K2Mg(SeO4)2·6H2O in #14 by r²SCAN -> bulk over shear modulus 2.33, longitudinal sound speed 4.09 km/s, transverse sound speed 2.14 km/s, mean sound speed 2.39 km/s, Debye temperature 319 K, minimum lattice thermal conductivity 0.94 W/(m K)
Ba2La2NiO12W2 in #166 by r2SCAN+U -> magnetisation 0.092 T [measured: Ba2La2NiO12W2 (R-3): saturation moment per atom 0.09842 μB (powder, 2 K, SQUID saturation magnetization)]
Ni4Sn3Sb in Pmm2, (011) surface, ending in Sb over 2 Ni by r²SCAN -> work function 4.71 eV
C8H4N8Tl2 in #15 by r2SCAN+rVV10 -> energy above hull 243 meV/atom, cohesive energy 5.06 eV/atom, density 3.91 g/cm³, formation energy with spin-orbit coupling 0.146 eV/atom
BaBi2O4 in #12 by r2SCAN+rVV10 -> vibrational free energy (50 K) 46 meV/atom, vibrational free energy (100 K) 42 meV/atom, vibrational free energy (200 K) 24 meV/atom, vibrational free energy (298 K) -2 meV/atom, vibrational free energy (600 K) -124 meV/atom, vibrational free energy (1000 K) -342 meV/atom
Sb2Sc5 in #63 by r²SCAN -> states at the Fermi level 0.89 per eV per atom
Bi2InPd3 in #63 by r²SCAN -> reflectance (450 nm) 58 %, reflectance (550 nm) 67 %, reflectance (633 nm) 71 %, reflectance (650 nm) 72 %
Ba3CaO4 in #38 by HSE -> calculated band gap 3.75 eV
TiMnCo4Si2 in P4/nmm by PBEsol+DMFT -> largest lasting moment of a d shell in the paramagnet 3.277 μB, largest instantaneous moment of a d shell 3.481 μB
AlTa in #11 by LDA -> density of states within about 0.2 eV of the Fermi level 0.478 states/eV per atom, mean Fermi velocity 4.346 10⁵ m/s
F6FePdRb in #149 by r2SCAN+U shifted to the HSE06 gap -> onset of direct absorption at 1 per μm 4.16 eV, calculated onset above band gap 0.02 eV, onset of direct absorption at 10 per μm 4.25 eV, direct absorption at 589 nm 0.00 per μm, efficiency of an ideal solar cell 0.5 μm thick by direct absorption 0.0 %
C5MoSi4 in #156 by GGA-PBEsol -> energy of formation -0.02 eV per atom
LaBiAl2O6 in Imm2, at 300 K by r²SCAN -> frequency below which heat is carried (50%) 85 cm-1, frequency below which heat is carried (90%) 435 cm-1
BeSe2Zn in #33, conduction-band electrons by HSE06 with spin–orbit coupling -> highest power factor over relaxation time (300 K) 18 ×10¹⁰ W/(m K² s), highest power factor over relaxation time (600 K) 50 ×10¹⁰ W/(m K² s), highest power factor over relaxation time (900 K) 82 ×10¹⁰ W/(m K² s)
glassy W-B-N-Ta (37 at.% B, 5 at.% N and 5 at.% Ta, balance W) by r²SCAN (remark: a learned potential made the glass) -> Kubo-Greenwood resistivity at 300 K 176 μΩ cm
HfN on a c-BN(001) substrate by r²SCAN -> interface energy 2.78 J/m²
Cl6GaRb2Y in #148 by r2SCAN+rVV10 -> quadrupole coupling size (Cl) 8.16 MHz, highest NQR line (Cl) 4.10 MHz
Mg2O8Se3 in #15 by r²SCAN -> mean electron mass 1.40 electron masses
OTiY3 in #221 by LDA -> net moment 0.00 μB per atom
AlCa3Sb3 in #62, T = 300 K by r2SCAN+rVV10 -> frequency below which heat is carried (50%) 43 cm-1, frequency below which heat is carried (90%) 89 cm-1
ZrNi2Si2 on a GaN(000-1) substrate by r2SCAN with HSE06 band edges (remark: this method failed its lab check) -> electron barrier 0.35 eV, hole barrier 2.80 eV
CuF3 (copper(III) fluoride) in #182 by r²SCAN -> field gradient Vzz (Cu) -0.027 ×10²¹ V/m², field gradient's asymmetry (Cu) 0.00, quadrupole coupling size (Cu) 0.145 MHz, highest NQR line (Cu) 0.073 MHz, field gradient Vzz (F) 20.2 ×10²¹ V/m², field gradient's asymmetry (F) 0.39
chalcopyrite zinc germanium phosphide in #122, point defect Al_Zn, at the chemical potential limit most favorable to the defect by r2SCAN with HSE06 band edges (remark: further charges may be stable) -> formation energy with Fermi level at valence band top (charge +1) -0.65 eV, formation energy with Fermi level at valence band top (charge 0) 1.21 eV
GePtSe4 in #12, T = 600 K by r2SCAN+rVV10 -> median free path (heat carriers) 30 nm, median speed (heat carriers) 2.3 km/s, median lifetime (heat carriers) 11 ps
P4/mmm CoPt(100) on Fdd2 Ag2O3(110) by r2SCAN+rVV10 (remark: this method failed a lab check: work of separation) -> work of separation 4.71 J/m²
S3SbY in #11, point defect F_S, crystallographic site 2e at (0.81, 0.25, 0.97), synthesis conditions most favoring the defect by r2SCAN+rVV10 with HSE06 band edges -> formation energy with Fermi level at valence band top (charge +1) 0.15 eV, formation energy with Fermi level at valence band top (charge -1) 2.21 eV
2H-WSe2 in P63/mmc, -1.5% uniaxial strain along [11-20] by r2SCAN+D3(BJ) -> lowest optical phonon at the zone centre (negative if imaginary) 22.54 cm⁻¹, mean lattice thermal conductivity at 300 K 40.59 W/(m K), lattice thermal conductivity across the c axis at 300 K 59.61 W/(m K), lattice thermal conductivity along the c axis at 300 K 2.553 W/(m K), mean lattice thermal conductivity at 300 K with a single isotope of each element 43.97 W/(m K) [measured: unstrained WSe2 (P63/mmc): thermal conductivity 40 W/(m K) (in the basal plane, 295 K, time-domain thermoreflectance), thermal conductivity 2.45 W/(m K) (along c, 295 K, time-domain thermoreflectance)]
zircon-type LuVO4 in I41/amd, (100) surface, 3.5 Å film by GGA-PBEsol -> surface ionization energy 7.12 eV
R-3m Sr3P2O8(0001)/Cmc21 Al4CO4(110) interface by r2SCAN+rVV10 with HSE06 band edges -> valence offset (film less substrate) -2.69 eV, conduction offset (film less substrate) -0.37 eV
Al4LaY5 in #123 by r²SCAN -> elastic constant (C11) 79.1 GPa, elastic constant (C12) 34.7 GPa, elastic constant (C13) 41.5 GPa, elastic constant (C33) 65.1 GPa, elastic constant (C44) 51.7 GPa, elastic constant (C66) 53.6 GPa
MgAlInSnO6 in R3 by HSE -> lattice constant a 5.172 Å, lattice constant c 14.10 Å, density 5.807 g/cm³, mean distance to the nearest neighbour 1.976 Å
KSrCrCl6 in P-31c by r2SCAN+U+rVV10 -> mean electron mass 34.00 electron masses